Simulation summary

HSE06 run on SrZnOSe (P63mc) finished: computed VBM–CBM gap = 3.26 eV
LDA run on TaNbPt2 (C2/m), +0.8% biaxial strain in the (001) plane finished: computed VBM–CBM gap = 0.00 eV
r2SCAN run on intermetallic LaYGaSn (Amm2) finished: computed VBM–CBM gap = 0.00 eV
HSE06 run on scandium tungsten carbide (Sc2WC3) (Pbam) finished: computed VBM–CBM gap = 0.00 eV
HISS run on intermetallic Mo4Ru6CoNi (Cm), uniaxially strained by -0.75% along [001] finished: computed VBM–CBM gap = 0.00 eV
HSE06 run on In4Al3Sb6As (R3m) finished: computed VBM–CBM gap = 0.20 eV
HSE06 run on cadmium zinc oxide (CdZn3O4) (P3m1) finished: computed VBM–CBM gap = 1.70 eV [lab value: CdZn3O4 (alloy, P63mc): band gap 2.46 eV (film, near-band-edge luminescence)]
r2SCANh run on antifluorite K2Te, geometry optimized at the r²SCAN+rVV10 level finished: computed VBM–CBM gap = 3.12 eV
HSE12 run on intermetallic MgCdCu3Al (P63mc) finished: computed VBM–CBM gap = 0.00 eV
HSE06 run on radium strontium bismuth oxide (Ra3SrBi2O9) (P-3m1) finished: computed VBM–CBM gap = 1.30 eV
HISS run on A15 V3Pt (Pm-3n), -1.5% uniaxial strain along [110] finished: computed VBM–CBM gap = 0.00 eV [lab value: unstrained V3Pt (Pm-3n): band gap 0 eV (a metal, no gap)]
GW (G0W0 from r2SCAN) run on RbBF4 (Pnma) finished: computed VBM–CBM gap = 13.46 eV
r2SCAN run on Al5Ga3N8 (C222) finished: computed VBM–CBM gap = 2.95 eV
mBJ run on CuMnO2 (C2/m), on the r2SCAN+U structure finished: computed VBM–CBM gap = 1.01 eV
HSE06 run on OsV2S6 (P63/mcm) finished: computed VBM–CBM gap = 1.30 eV
r2SCAN run on intermetallic Ca2AgIn (Pmma) finished: computed VBM–CBM gap = 0.00 eV
HSE06 run on VMo3 (Fm-3m), at 5 GPa finished: computed VBM–CBM gap = 0.00 eV
TPSS run on magnesium silver aluminum sulfide (Mg2AgAlS4) (I-4) finished: computed VBM–CBM gap = 2.51 eV
r2SCAN run on Y3InO4Br2 (P4/mmm) finished: computed VBM–CBM gap = 1.24 eV
GW (G0W0 from r2SCAN) run on Ba2Mg(BO3)2 (R-3m) finished: computed VBM–CBM gap = 7.67 eV
HSE06 run on C20H12Cd3N2O12 (P-1) finished: computed VBM–CBM gap = 3.66 eV
r2SCAN run on W4Fe2Ge (Cmmm) finished: computed VBM–CBM gap = 0.00 eV
HSE06 run on C10H4Cl2N2S (P-1) finished: computed VBM–CBM gap = 2.18 eV
HSE06 run on rocksalt-derived Mg2NbN3 (C2/m) finished: computed VBM–CBM gap = 1.78 eV